Calculations on Tl2LaBiSe4 in P2/m with r2SCAN+rVV10 shifted to the HSE06 gap yield a refractive index in the long-wavelength limit of 3.26, an electronic part of the relative permittivity (εel) of 10.6, a n(589 nm) of 4.05, a Δn (long-wavelength limit) of 0.088, a birefringence Δn at 589 nm of 0.254 and a threshold energy for direct absorption of 1 per micrometer of 1.66 eV.
Calculations on CaHf(AsO4)2 in #119 with r2SCAN shifted to the HSE06 gap yield a refractive index in the long-wavelength limit of 1.84, an electronic part of the relative permittivity (εel) of 3.38, a n(589 nm) of 1.86, a Δn (long-wavelength limit) of 0.114, a birefringence Δn at 589 nm of 0.119 and an Abbe number Vd of 52.
With r2SCAN+rVV10 shifted to the HSE06 gap, we obtain for Na3GaBr4 in #65 a refractive index in the long-wavelength limit of 1.88, an electronic part of the relative permittivity (εel) of 3.54, a n(589 nm) of 1.94, a Δn (long-wavelength limit) of 0.015, a birefringence Δn at 589 nm of 0.018 and an Abbe number Vd of 20.
Calculations on HfTa(PO4)3 in #161 with r2SCAN shifted to the HSE06 gap yield a refractive index in the long-wavelength limit of 1.68, an electronic part of the relative permittivity (εel) of 2.82, a n(589 nm) of 1.70, a Δn (long-wavelength limit) of 0.008, a birefringence Δn at 589 nm of 0.008 and an Abbe number Vd of 41.
With r2SCAN+rVV10 shifted to the HSE06 gap, we obtain for CuSO4 in #50 a refractive index in the long-wavelength limit of 1.84, an electronic part of the relative permittivity (εel) of 3.37, a n(589 nm) of 1.91, a Δn (long-wavelength limit) of 0.234, a birefringence Δn at 589 nm of 0.302 and an Abbe number Vd of 12. As measured, CuSO4 (hydrocyanite, orthorhombic) has a refractive index of 1.733 (at 589 nm, single value listed).
Calculations on TiSnCl6 in #12 with r2SCAN+rVV10 shifted to the HSE06 gap yield a refractive index in the long-wavelength limit of 2.41, an electronic part of the relative permittivity (εel) of 5.83, a Δn (long-wavelength limit) of 0.708, a birefringence Δn at 589 nm of 1.115 and a threshold energy for direct absorption of 1 per micrometer of 1.74 eV.
Calculations on AlPO4 in I-4 with r2SCAN shifted to the HSE06 gap yield a refractive index in the long-wavelength limit of 1.44, an electronic part of the relative permittivity (εel) of 2.08, a n(589 nm) of 1.45, a Δn (long-wavelength limit) of 0.005, a birefringence Δn at 589 nm of 0.005 and an Abbe number Vd of 89. In the lab, AlPO4 (P3221) shows an electronic permittivity of 2.32 (in the basal plane, optical value quoted from Weber's handbook). In the lab, AlPO4 (berlinite) shows a refractive index of 1.529 (at 589 nm, single tabulated index).
Calculations on Cs2IrCl2F4 in #139 with r2SCAN+rVV10 shifted to the HSE06 gap yield a refractive index in the long-wavelength limit of 1.71, an electronic part of the relative permittivity (εel) of 2.94, a n(589 nm) of 1.75, a Δn (long-wavelength limit) of 0.137, a birefringence Δn at 589 nm of 0.139 and a threshold energy for direct absorption of 1 per micrometer of 5.08 eV.
Calculations on Li6AmO6 in #166 with r2SCAN shifted to the HSE06 gap yield a refractive index in the long-wavelength limit of 1.88, an electronic part of the relative permittivity (εel) of 3.55, a n(589 nm) of 1.95, a Δn (long-wavelength limit) of 0.117, a birefringence Δn at 589 nm of 0.145 and a threshold energy for direct absorption of 1 per micrometer of 3.15 eV.
With r2SCAN+rVV10 shifted to the HSE06 gap, we obtain for RbTlGeOS2 in #12 a refractive index in the long-wavelength limit of 2.15, an electronic part of the relative permittivity (εel) of 4.63, a n(589 nm) of 2.26, a Δn (long-wavelength limit) of 0.159, a birefringence Δn at 589 nm of 0.171 and an Abbe number Vd of 14.
Calculations on Hg2Nb2O7 in Fd-3m with r2SCAN shifted to the HSE06 gap yield a refractive index in the long-wavelength limit of 2.44, an electronic part of the relative permittivity (εel) of 5.93, a n(589 nm) of 2.58, a threshold energy for direct absorption of 1 per micrometer of 2.69 eV, a calculated onset energy in excess of the band gap Eg of 0.63 eV and a threshold energy for direct absorption of 10 per micrometer of 3.77 eV.
With r2SCAN+rVV10 shifted to the HSE06 gap, we obtain for C16H12ClNO2S in Cc a refractive index in the long-wavelength limit of 1.92, an electronic part of the relative permittivity (εel) of 3.68, a n(589 nm) of 2.20, a Δn (long-wavelength limit) of 0.348, a birefringence Δn at 589 nm of 0.568 and a threshold energy for direct absorption of 1 per micrometer of 2.27 eV.
With r2SCAN+U shifted to the HSE06 gap, we obtain for CrSnMoO6 in #102 a refractive index in the long-wavelength limit of 2.44, an electronic part of the relative permittivity (εel) of 5.95, a n(589 nm) of 2.66, a Δn (long-wavelength limit) of 0.104, a birefringence Δn at 589 nm of 0.267 and a threshold energy for direct absorption of 1 per micrometer of 1.89 eV.
With r2SCAN+rVV10 shifted to the HSE06 gap, we obtain for Cs2Dy2HfS6 in #12 a refractive index in the long-wavelength limit of 2.21, an electronic part of the relative permittivity (εel) of 4.88, a n(589 nm) of 2.33, a Δn (long-wavelength limit) of 0.121, a birefringence Δn at 589 nm of 0.162 and an Abbe number Vd of 13.
Calculations on CH6MnN10 in #14 with r2SCAN+rVV10 shifted to the HSE06 gap yield a refractive index in the long-wavelength limit of 1.88, an electronic part of the relative permittivity (εel) of 3.54, a n(589 nm) of 1.95, a Δn (long-wavelength limit) of 0.409, a birefringence Δn at 589 nm of 0.455 and an Abbe number Vd of 18.
With r2SCAN shifted to the HSE06 gap, we obtain for Rb2Ga4O7 in #162 a refractive index in the long-wavelength limit of 1.84, an electronic part of the relative permittivity (εel) of 3.39, a n(589 nm) of 1.87, a Δn (long-wavelength limit) of 0.030, a birefringence Δn at 589 nm of 0.031 and an Abbe number Vd of 45.
With r2SCAN shifted to the HSE06 gap, we obtain for ThAg2P2 in #164 a refractive index in the long-wavelength limit of 3.75, an electronic part of the relative permittivity (εel) of 14.0, a n(589 nm) of 5.64, a Δn (long-wavelength limit) of 0.156, a birefringence Δn at 589 nm of 0.369 and a threshold energy for direct absorption of 1 per micrometer of 1.80 eV.
Calculations on Ce2O(CN2)2 in #15 with r2SCAN shifted to the HSE06 gap yield a refractive index in the long-wavelength limit of 1.98, an electronic part of the relative permittivity (εel) of 3.93, a n(589 nm) of 2.02, a Δn (long-wavelength limit) of 0.283, a birefringence Δn at 589 nm of 0.296 and an Abbe number Vd of 38.
With r2SCAN shifted to the HSE06 gap, we obtain for Ba2PdPoO6 in #225 a refractive index in the long-wavelength limit of 4.10, an electronic part of the relative permittivity (εel) of 16.8, a n(589 nm) of 3.00, a threshold energy for direct absorption of 1 per micrometer of 0.77 eV, a calculated onset energy in excess of the band gap Eg of 0.04 eV and a threshold energy for direct absorption of 10 per micrometer of 0.93 eV.
Calculations on (NH4)2SeBr6 in #225 with r2SCAN+rVV10 shifted to the HSE06 gap yield a refractive index in the long-wavelength limit of 2.38, an electronic part of the relative permittivity (εel) of 5.65, a n(589 nm) of 2.73, a threshold energy for direct absorption of 1 per micrometer of 2.59 eV, a calculated onset energy in excess of the band gap Eg of 0.35 eV and a threshold energy for direct absorption of 10 per micrometer of 2.64 eV.
With r2SCAN shifted to the HSE06 gap, we obtain for MnSe in #38 a refractive index in the long-wavelength limit of 2.57, an electronic part of the relative permittivity (εel) of 6.60, a n(589 nm) of 2.82, a Δn (long-wavelength limit) of 0.085, a birefringence Δn at 589 nm of 0.108 and a threshold energy for direct absorption of 1 per micrometer of 2.68 eV. In experiments on MnSe (Fm-3m), the refractive index is 3.12 (at 589 nm). In experiments on MnSe (α, Fm-3m), the electronic permittivity is 8 (between 0.1 and 1.0 eV, infrared reflectivity dispersion analysis).
With r2SCAN+rVV10 shifted to the HSE06 gap, we obtain for Sr3Ac2UP6 in #12 a refractive index in the long-wavelength limit of 3.17, an electronic part of the relative permittivity (εel) of 10.0, a n(589 nm) of 3.52, a Δn (long-wavelength limit) of 0.171, a birefringence Δn at 589 nm of 0.604 and a threshold energy for direct absorption of 1 per micrometer of 1.46 eV.
With r2SCAN shifted to the HSE06 gap, we obtain for Cu2MgSnSe4 in I-42m a refractive index in the long-wavelength limit of 2.93, an electronic part of the relative permittivity (εel) of 8.59, a n(589 nm) of 3.14, a Δn (long-wavelength limit) of 0.169, a birefringence Δn at 589 nm of 0.444 and a threshold energy for direct absorption of 1 per micrometer of 0.97 eV.
Calculations on TlGaSiO4 in #173 with r2SCAN shifted to the HSE06 gap yield a refractive index in the long-wavelength limit of 1.81, an electronic part of the relative permittivity (εel) of 3.26, a n(589 nm) of 1.84, a Δn (long-wavelength limit) of 0.020, a birefringence Δn at 589 nm of 0.023 and an Abbe number Vd of 34.